Within r2SCAN meta-GGA, an aluminum-for-indium substitution in Ti₅In₃ [P6₃/mcm] (1 in 12) is found to have a lattice constant a of 8.027 Å, a lattice constant c of 5.428 Å, a mean distance from the doped site to its 11 nearest neighbours of 2.854 Å and a change in volume per atom of -0.916 %. Experiment gives NaYTe4O10 (P42/nbc) a = 8.934, c = 13.485 Å (298 K, diffraction). Within HSE06 hybrid DFT, NaYTe4O10 [P42/nbc] is found to have a lattice constant a of 9.031 Å and a lattice constant c of 13.405 Å. Si substituting for As (site 2 of 4) in InGa2Al3As6 [R3] (1 in 24) was studied in r2SCAN meta-GGA, where its lattice constant a equals 7.016 Å, its lattice constant c equals 20.00 Å, its mean distance from the doped site to its 4 nearest neighbours equals 2.446 Å and its change in volume per atom equals 0.039 %. When Ni2B (I4/mcm) is measured, a = 4.992, c = 4.247 Å. dinickel boride (Ni₂B) [I4/mcm] was studied in DFT (PBE), where its lattice constant a equals 4.976 Å and its lattice constant c equals 4.269 Å. Within r2SCAN meta-GGA, a substitutional chlorine dopant in hexagonal-diamond germanium [P6₃/mmc] (1 in 36) is found to have a lattice constant a of 3.987 Å, a lattice constant c of 6.728 Å, a mean distance from the doped site to its 4 nearest neighbours of 2.776 Å and a change in volume per atom of 1.536 %. Within DFT (PBEsol), a vanadium-for-lanthanum substitution in rhombohedral perovskite LAO (1 in 8) is found to have a lattice constant a of 5.328 Å, a lattice constant c of 13.11 Å and a change in volume per atom of -0.508 %. Within r2SCAN meta-GGA, BiIn₃Se₆ [P2₁/m] is found to have a lattice constant a of 11.28 Å, a lattice constant b of 4.059 Å and a lattice constant c of 13.35 Å. Within HSE06 hybrid DFT, AcLuS₃ [Cmcm] is found to have a lattice constant a of 4.003 Å, a lattice constant b of 12.80 Å, a lattice constant c of 9.670 Å, a density of 6.676 g/cm³, a mean distance to the nearest neighbour of 2.724 Å and a mean distance from S to its 2 nearest neighbours of 2.691 Å. Co5NiGe4 [Pm] was studied in DFT (PBEsol), where its lattice constant a equals 4.817 Å, its lattice constant b equals 3.868 Å, its lattice constant c equals 6.691 Å, its density equals 8.576 g/cm³, its mean distance to the nearest neighbour equals 2.314 Å and its β of the conventional cell equals 90.05 °. ordered CsCl₀.₇₅Br₀.₂₅ [I4/mmm] was studied in DFT (PBEsol), where its lattice constant a equals 6.972 Å and its lattice constant c equals 13.92 Å. Within r2SCAN meta-GGA, TaPt₃ [Pm-3m] is found to have a lattice constant a of 3.975 Å, a density of 20.26 g/cm³, a mean distance to the nearest neighbour of 2.811 Å, a shortest distance from Ta to its first shell of neighbours of 2.811 Å and a longest distance from Ta to its first shell of neighbours of 2.811 Å. Within HSE06 hybrid DFT, Sr₂AsCl [R-3m] is found to have a lattice constant a of 4.516 Å, a lattice constant c of 21.48 Å, a density of 3.751 g/cm³ and a mean distance to the nearest neighbour of 3.109 Å. As measured, BaSO4 (Pnma) has a = 8.872, b = 5.452, c = 7.149 Å (powder XRD at ambient conditions, on the paper's own axes). Within vdW-DF2, barite (barium sulfate) is found to have a lattice constant a of 9.051 Å, a lattice constant b of 5.604 Å and a lattice constant c of 7.312 Å. Measurements on Fe3Sn (P63/mmc) find a = 5.464, c = 4.353 Å (powder, X-ray diffraction). D019 Fe3Sn [P63/mmc] was studied in r2SCAN meta-GGA, where its lattice constant a equals 5.483 Å, its lattice constant c equals 4.349 Å, its density equals 8.394 g/cm³ and its mean distance to the nearest neighbour equals 2.541 Å. L21 Co₂MnSb (at 6 GPa) was studied in r2SCAN meta-GGA, where its lattice constant a equals 5.912 Å, its density equals 9.467 g/cm³, its mean distance to the nearest neighbour equals 2.560 Å, its shortest distance from Co to its first shell of neighbours equals 2.560 Å, its longest distance from Co to its first shell of neighbours equals 2.560 Å and its change in volume equals -3.042 %. In experiments on BiSBr (Pnma), a = 8.155, b = 4.064, c = 9.86 Å (powder X-ray diffraction, on the paper's own axes). Within r2SCAN meta-GGA, demicheleite-(Br) (BiSBr) [Pnma] is found to have a lattice constant a of 8.372 Å, a lattice constant b of 4.080 Å and a lattice constant c of 10.128 Å. Pd substituting for Hg in β-HgS [F-43m] (1 in 16) was studied in r2SCAN meta-GGA, where its lattice constant a equals 5.900 Å, its mean distance from the doped site to its 4 nearest neighbours equals 2.391 Å and its change in volume per atom equals -1.423 %. tantalum pentachloride (TaCl₅) [C2/m] was studied in LAK, where its lattice constant a equals 18.317 Å, its lattice constant b equals 17.906 Å, its lattice constant c equals 5.850 Å and its cell angle β equals 90.76 degrees. In experiments on CeNi2Al3 (P6/mmm), a = 5.28, c = 4.04 Å (CaCu5 type superstructure). Within revTPSS, CeNi₂Al₃ [P6/mmm] is found to have a lattice constant a of 5.225 Å and a lattice constant c of 4.010 Å. Experiment gives TbB2 (P6/mmm) a = 3.28, c = 3.86 Å (hexagonal). Within r²SCANh, AlB2-type terbium diboride is found to have a lattice constant a of 3.301 Å and a lattice constant c of 3.895 Å. A phosphorus-for-carbon substitution in Ti₆GaC [R-3] (1 in 4) was studied in r2SCAN meta-GGA, where its lattice constant a equals 7.782 Å, its lattice constant c equals 7.238 Å, its mean distance from the doped site to its 6 nearest neighbours equals 2.301 Å and its change in volume per atom equals 1.793 %. Within r2SCAN meta-GGA, ordered W₀.₇₅Mo₀.₂₅O₃ [Pmmm] (-0.8% biaxial strain in the (010) plane) is found to have a lattice constant a of 3.774 Å, a lattice constant b of 5.414 Å, a lattice constant c of 10.67 Å, a density of 6.392 g/cm³, a mean distance to the nearest neighbour of 1.893 Å and a shortest distance from W to its first shell of neighbours of 1.887 Å. Within HSE06+D3, Ga8Se5S3 [P3m1] (at 1 GPa) is found to have a lattice constant a of 3.672 Å, a lattice constant c of 31.41 Å, a density of 4.748 g/cm³, a mean distance to the nearest neighbour of 2.400 Å, a shortest distance from Ga to its first shell of neighbours of 2.350 Å and a longest distance from Ga to its first shell of neighbours of 2.446 Å. MgCd3Te4 [Amm2] was studied in r2SCAN meta-GGA, where its lattice constant a equals 4.626 Å, its lattice constant b equals 9.240 Å and its lattice constant c equals 13.05 Å. Within r2SCAN meta-GGA, LaZrNi₂Ge₂ [P-3m1] is found to have a lattice constant a of 4.189 Å, a lattice constant c of 7.258 Å, a density of 7.419 g/cm³ and a mean distance to the nearest neighbour of 2.611 Å. In experiments on Ca3GeO (Pm-3m), a = 4.728 Å (diffraction). Within r2SCAN meta-GGA, cubic antiperovskite Ca₃GeO [Pm-3m] is found to have a lattice constant a of 4.704 Å, a density of 3.332 g/cm³ and a mean distance to the nearest neighbour of 2.547 Å. In experiments on unstrained NaNbO3 (R-3), a = 5.343, c = 15.649 Å (time-of-flight powder neutron diffraction). In experiments on unstrained NaNbO3 (lueshite, Pbcm), the density is 4.44 g/cm³. ilmenite-type sodium niobium oxide (+1% biaxial strain in the (0001) plane) was studied in r2SCAN meta-GGA, where its lattice constant a equals 5.396 Å, its lattice constant c equals 15.45 Å, its density equals 4.193 g/cm³, its mean distance to the nearest neighbour equals 1.990 Å, its shortest distance from O to its first shell of neighbours equals 1.894 Å and its longest distance from O to its first shell of neighbours equals 1.894 Å. As measured, Al2O3 (phase not stated) has a density of 3.99 g/cm³ (298 K, hexagonal). Within r2SCAN meta-GGA, aluminum oxide (Al₂O₃) [R3m] is found to have a lattice constant a of 3.002 Å, a lattice constant c of 17.32 Å, a density of 3.756 g/cm³, a mean distance to the nearest neighbour of 1.863 Å, a shortest distance from Al to its first shell of neighbours of 1.734 Å and a longest distance from Al to its first shell of neighbours of 1.984 Å. In the lab, SmFeO3 (Pnma) shows a = 5.595, b = 7.707, c = 5.399 Å (powder XRD, on the paper's own axes). Within revPBE, orthorhombic perovskite samarium orthoferrite is found to have a lattice constant a of 5.732 Å, a lattice constant b of 7.789 Å and a lattice constant c of 5.428 Å. Experiment gives V3Si (Pm-3n) a = 4.712 Å. A15 V3Si [Pm-3n] was studied in r²SCAN+D4, where its lattice constant a equals 4.666 Å. Within r2SCAN meta-GGA, Hf₄IrAs [P4/mcc] is found to have a lattice constant a of 6.477 Å and a lattice constant c of 5.572 Å. Within r2SCAN meta-GGA, an iron-for-copper substitution in WPt₉Cu₂ [P4/mmm] (1 in 8) is found to have a lattice constant a of 3.899 Å, a lattice constant c of 11.63 Å, a mean distance from the doped site to its 12 nearest neighbours of 2.752 Å and a change in volume per atom of 0.152 %.